DFT results

compound; symmetry; case; measured; functional; remark; result
ZnS0.1875Se0.8125/GaAs0.8125P0.1875 on Ge(110); -; -; -; HSE06 with spin–orbit coupling; this method failed a lab check: barrier for electrons; electron barrier from the first layer into the second 0.044 eV
Fm-3m K2Te(111) on R-3m Bi2Te3(0001); -; -; -; r2SCAN+rVV10; -; "work of separation 0.217 J/m²; shortest distance across 3.43 Å; interface dipole -0.904 eV"
cadmium pyroniobate (Cd₂Nb₂O₇); Ima2; -; Cd2Nb2O7 (Fd-3m): volume 12.67 Å³/atom (diffraction); PBEsol; -; volume 13 Å³/atom
VOCl; Pmmn; -; -; r2SCAN+U+rVV10; -; isochoric specific heat at 298 K 0.593 J/(g K)
MnCrVSe4; Cm; -; -; r2SCAN; -; "magnetisation 0.82 T; spin polarisation at Fermi level 100 %"
Sc₆Se₂S₃; C2/m; -; -; r2SCAN+rVV10; -; magnetic moment 0.0 μB/atom
FeCo5Pd; R3m; (11-20) surface, 3.8 Å film; -; r2SCAN; -; "density of states within about 0.2 eV of the Fermi level 0.897 states/eV per atom; spin polarisation near the Fermi level -67.04 %; largest spin moment on one atom 3.084 μB"
Li₂Ga₂Se₃Te; C2; -; -; HSE06; -; formation energy -1.0 eV/atom
ThMg₃Rh₄; R3̄m; -; -; r2SCAN; -; "interband ε2 (0.5 eV) 29; interband ε2 (0.75 eV) 24; interband ε2 (1 eV) 38; interband ε2 (1.25 eV) 37; interband ε2 (1.5 eV) 27; interband ε2 (2 eV) 24"
KCu(CO₃)F; Pmc2₁; -; volume 12.87 Å³/atom (diffraction); r2SCAN; -; volume 13 Å³/atom
Sn2TaNbO7; Cm; +3% uniaxial strain along [001]; -; r2SCAN; -; "energy relative to the unstrained cell 2.869 meV/atom; uniaxial stress, positive in tension 2.112 GPa"
Sn(PF₆)F; P1; -; -; r2SCAN+rVV10; -; "theoretical least direct gap 5.44 eV; theoretical band gap with spin-orbit coupling 5.37 eV"
C₁₂H₁₈Cl₂N₂O₂; P1̄; -; -; r2SCAN+rVV10; -; volume 9 Å³/atom
Mg₂Bi₂S₄IBr; Cm; -; -; PBEsol; -; electron effective mass 0.36 m_e
CaRh6GeP3; P-6m2; -; -; r2SCAN; -; magnetic moment 0.0 μB/atom
non-crystalline germanium-tellurium-selenium (26 at.% Ge, 24 at.% Te and 50 at.% Se); -; -; -; r2SCAN+rVV10; a learned potential made the glass; density 4.64 g/cm³
WCo₄NiSi₉; R3m; neutral Ni interstitial, 45-atom cell, from the pure elements; -; HSE06; doubtful: it includes the strain energy of another functional's geometry; formation energy -0.1 eV
CaMo₂O₄; Pnma; -; -; r2SCAN+U; -; "elastic constant (C44) 81.5 GPa; elastic constant (C55) 60.8 GPa; elastic constant (C66) 61.3 GPa"
Na₃VOS₃; Cmc2₁; -; -; r2SCAN; -; "strongest infrared line 888 cm-1; strongest infrared line's intensity 534 km/mol; total infrared intensity 2332 km/mol; highest polar longitudinal frequency 917 cm-1"
YVCo₂Sb₂; Pmn2₁; -; -; HSE06; -; theoretical band gap 1.3 eV
CsSrP; P4/nmm; -; -; PBEsol; -; "elastic constant C13 14.29 GPa; elastic constant C33 36.55 GPa; elastic constant C44 4.25 GPa; Poisson's ratio (Hill average) 0.312; longitudinal speed of sound in a polycrystal 2.954 km/s; transverse speed of sound in a polycrystal 1.544 km/s"
Rb2FeNpO6; Fm-3m; -; -; HSE06; -; sizes of the largest moments within atomic spheres (Fe) 4.07 μB
Rh₂In₃; -; slab model of the (0001) surface, about 11 Å thick, with Al for the outermost In; -; PBEsol; -; density of states within about 0.2 eV of the Fermi level 0.531 states/eV per atom
orthorhombic Sb₂S₃(100)/monoclinic HfSe₃(001) junction; -; -; -; r2SCAN+rVV10 with HSE06 band edges; -; "valence offset (film less substrate) -0.02 eV; conduction offset (film less substrate) 0.94 eV"
HgBe₃Te₄; Pmn2₁; -; -; r2SCAN+rVV10; -; "density 6.14 g/cm³; energy above competing phases 24 meV/atom; cohesive energy 3.16 eV/atom"
Dy₂Mn₁₂P₇; P6̄; -; -; r2SCAN; -; "nearest neighbours (Mn–P) 2.30 Å; nearest neighbours (Dy–P) 2.87 Å"
CsKPdCl₆; P312; -; -; HSE06; -; "theoretical least direct gap 2.92 eV; theoretical band gap with spin-orbit coupling 2.89 eV"
FePd₅Au₂; I4/mmm; -; -; r2SCAN; -; "field gradient Vzz (Fe) -2.32 ×10²¹ V/m²; field gradient's asymmetry (Fe) 0.00"
ThAu; Cmcm; -; -; r2SCAN; without LO-TO splitting; highest zone-center phonon 119 cm-1
LaAsS₃; P2₁/m; -; -; r2SCAN; elastically unstable; "elastic constant (C11) 130 GPa; elastic constant (C12) 28.1 GPa; elastic constant (C13) 34.9 GPa; elastic constant (C22) 116 GPa; elastic constant (C23) 31.4 GPa; elastic constant (C33) 79.0 GPa"
NiPS; P2₁/c; -; -; r2SCAN; -; "interband ε2 (3 eV) 11; interband ε2 (5 eV) 5.9"
Ba₂Pd₆AlP; R3̄m; -; -; r2SCAN; -; "permittivity at 633 nm (ε1) 2.9; permittivity at 633 nm (ε2) 16"